- Ba₃Sn₂P₄(100) slab (P2₁/c), top layer Ba (out of BaSn), then half a plane of P, half a plane of P, Sn, 2 Ba, Sn (out of BaSn) and P, from the bulk band edges: r2SCAN+rVV10 (remark: The ionisation energy lies outside the usual range, so it may be wrong) surface ionization energy 1.7 eV
- La7RuCl12 (R-3): r2SCAN+rVV10 shifted to the HSE06 gap calculated absorption threshold measured from the band-gap energy 0.02 eV, photon energy at which the direct absorption coefficient reaches 10 μm⁻¹ 0.56 eV, α_direct at λ = 589 nm 12 per μm, ideal solar cell efficiency for a 0.5 μm thick absorber with direct absorption only 9.0 %
- La₄Ag (I4/mmm): r2SCAN meta-GGA shear modulus G 20.2 GPa, Young's modulus 50.5 GPa, Poisson's ratio 0.25, mass density 6.42 g/cm3, B 33.3 GPa, universal elastic anisotropy (A_U) 0.44
- FeGeMoO₆ (P4₂nm): r2SCAN+SOC orbital moment μ_L of Fe for spins parallel to the c axis 0.015 Bohr magnetons, orbital moment μ_L of Mo for spins parallel to the c axis -0.034 Bohr magnetons, orbital moment of Fe for a-axis magnetisation 0.013 Bohr magnetons, orbital moment of Mo for a-axis magnetisation -0.026 Bohr magnetons
- CaRuNiSi2 (I-4m2), on the lattice of CaRuPtSi2: DFT (PBEsol) density of states within about 0.2 eV of the Fermi energy 0.485 states/eV per atom, directionally averaged bare plasma frequency 4.146 eV, ħω_p,ab 3.970 eV, unscreened plasma frequency along c 4.475 eV, mean ρ_0 × λ over crystal directions 14.88 10⁻¹⁶ Ω m², resistivity–mean free path product in the basal plane 15.45 10⁻¹⁶ Ω m²
- MgNi2P (Pnma): r2SCAN meta-GGA (remark: without LO-TO splitting) highest optical phonon frequency at Γ 404 cm⁻¹
- HfZrAg₆ (Pmm2): r2SCAN meta-GGA (remark: metallic, and in good metals electrons carry most of the heat) ratio of bulk to shear moduli (K/G) 3.16, longitudinal elastic wave velocity (v_l) 4.08 km/s, sound velocity v_T (shear mode) 1.93 km/s, v_m 2.17 km/s, Debye characteristic temperature 246 K, minimum phonon thermal conductivity 0.64 W/m-K
- Nb₂Ir₂GaSb (I4̄2d), 193Ir Mössbauer spectrum: r2SCAN meta-GGA isomer shift at Ir nuclei with respect to a metallic Ir absorber 1.22 mm/s
- AgIn₂AsS₂ (I4̄m2): MACE-MPA-0 (machine-learned potential) (remark: without LO-TO splitting) highest optical phonon frequency at Γ 272 cm⁻¹
- CrSiF6 (P-1): r2SCAN+U T_Curie 2.0 K, magnetic transition temperature from mean-field theory (MFT) 2.5 K, T_CW 2.5 K, width of the magnon spectrum 0.58 meV, quadratic spin-wave dispersion coefficient 1.4 meV Å², exchange constant A 0.02 pJ/m
- chalcopyrite AgGaSe₂ (I4̄2d), Hg replacing Ag (Hg_Ag), 1 in 10: r2SCAN meta-GGA lattice parameter a 6.050 Å, lattice parameter c 11.02 Å, average of the 4 shortest interatomic distances from the doping site 2.778 Å, lattice volume change on a per-atom basis 1.334 %
- MoRuCu (I4mm): DFT (PBEsol) density of states within about 0.2 eV of the Fermi energy 0.901 states/eV per atom, Fermi velocity averaged over the Fermi surface 2.542 10⁵ m/s, directionally averaged bare plasma frequency 3.780 eV, ħω_p,ab 3.958 eV, unscreened plasma frequency along c 3.396 eV, mean ρ_0 × λ over crystal directions 10.84 10⁻¹⁶ Ω m²
- AlWN₃ (P2₁/m): MS0 calculated band-gap energy 1.9 eV
- Sc3Co2Ge7 (Cmmm): r2SCAN meta-GGA scandium 3d density of states at the Fermi energy per eV per scandium atom 0.63, cobalt 3d density of states at the Fermi energy per eV per cobalt atom 0.84, germanium 4s density of states at the Fermi energy per eV per germanium atom 0.054, germanium 4p density of states at the Fermi energy per eV per germanium atom 0.25
- α-quartz SiO₂, complex formed by Mg replacing Si and a F interstitial (Mg_Si–Fᵢ): HSE06 hybrid DFT (remark: Mg_Si–F_i can rearrange into a lower defect) μ_spin(q = -2) 1 Bohr magnetons
- Li₂TlAsS₄(100) slab (I4̄2m), 9.9 Å film: r2SCAN meta-GGA surface electron affinity 4.2 eV
- HfTi₅C₃ (C2/m): r2SCAN meta-GGA elastic stiffness C46 6.8 GPa
- tetragonal Mn2Sb (P4/nmm): optB88-vdW formation enthalpy 0.1 eV atom⁻¹ [expt.: formation enthalpy = -27.6 kJ/mol (powder, 298 K, high-temperature direct synthesis calorimetry)]
- amorphous Mg56Cu23P21: r2SCAN meta-GGA (remark: a learned potential made the glass; the alloy has partly unmixed; this method failed its lab check) total thermal conductivity at room temperature 2.47 W/m-K, κ_e at room temperature 1.90 W/m-K, κ_ph at room temperature 0.57 W/m-K
- Zr₂Pd₉Zn (P4/mmm): r2SCAN meta-GGA R(450 nm) 61 %, R(550 nm) 63 %, R(633 nm) 60 %, R(650 nm) 59 %
- Zr₄Ni₂N (Fd3̄m): r2SCAN meta-GGA elastic stiffness C11 271 GPa, elastic stiffness C12 97.4 GPa, elastic stiffness C44 66.8 GPa
- Li₂MgGeSe₄ (I4̄): HSE06 hybrid DFT calculated E_g^dir 3.15 eV, bandgap calculated with spin–orbit coupling (SOC) 2.93 eV
- rock-salt RbH (Fm-3m): HSE06 hybrid DFT calculated band-gap energy 3.9 eV [expt.: band gap = 4.91 eV (powder, optical transmission)]
- alpha-BaAlF₅, at 300 K: r2SCAN meta-GGA lattice thermal conductivity κ_L of an individual 100 nm crystallite along the a axis 1.7 W/m-K, b-axis κ_ph within one 100 nm crystallite 1.3 W/m-K, c-axis lattice thermal conductivity of a single 100 nm grain 1.2 W/m-K